First-principles data

Crystal  Space group  System  Functional  Result  measured
ordered Ba2.5Sr0.5As2  Immm, #71  -  r²SCAN+rVV10  energy above the convex hull 106 meV/atom; cohesive energy (E_coh) 3.78 eV/atom; total density of states (TDOS) at EF 0.02 per eV per atom; bare electronic specific heat coefficient γ 0.25 mJ/(mol K²); mass density 4.36 g/cm3  -
Co4Nb2P3  P-62m, #189  -  r2SCAN  energy above the convex hull 4 meV/atom; cohesive energy (E_coh) 5.40 eV/atom; total density of states (TDOS) at EF 0.34 per eV per atom; bare electronic specific heat coefficient γ 7.20 mJ/(mol K²); mass density 7.87 g/cm3  -
V2KBr6  C2/m, #12  -  r²SCAN+U+rVV10  energy above the convex hull 25 meV/atom; total density of states (TDOS) at EF 0.41 per eV per atom; bare electronic specific heat coefficient γ 8.73 mJ/(mol K²); mass density 3.76 g/cm3  -
Zn2Mo  Fd-3m, #227  -  r2SCAN  energy above the convex hull 49 meV/atom; cohesive energy (E_coh) 2.88 eV/atom; total density of states (TDOS) at EF 0.33 per eV per atom; bare electronic specific heat coefficient γ 2.31 mJ/(mol K²); mass density 9.17 g/cm3  -
2H-GaAs  -  -  r2SCAN  CV at 50 K 13.2 J/(mol K); CV at 100 K 29.2 J/(mol K); CV at 200 K 42.6 J/(mol K); CV at 298 K 46.4 J/(mol K); CV at 600 K 49.0 J/(mol K); CV at 1000 K 49.6 J/(mol K)  GaAs (F-43m): heat capacity = 46.2 J/(mol K) (298.15 K, evaluated compilation)
Zn22Hf  Fd-3m, #227  -  r2SCAN  energy above the convex hull 2 meV/atom; cohesive energy (E_coh) 1.74 eV/atom; total density of states (TDOS) at EF 0.15 per eV per atom; bare electronic specific heat coefficient γ 8.3 mJ/(mol K²); mass density 8.01 g/cm3; formation energy E_f calculated with spin–orbit coupling (SOC) -0.057 eV/atom  -
PdMn3Ti4  P4/mmm, #123  uniaxial [110] strain of +0.8%  PBEsol+DMFT  electronic heat capacity coefficient 28.368 mJ/(mol K²)  -
Al8NbZr3  R3m, #160  -  r2SCAN  energy above the convex hull 32 meV/atom; cohesive energy (E_coh) 4.89 eV/atom; total density of states (TDOS) at EF 0.41 per eV per atom; bare electronic specific heat coefficient γ 11.5 mJ/(mol K²); mass density 4.71 g/cm3  -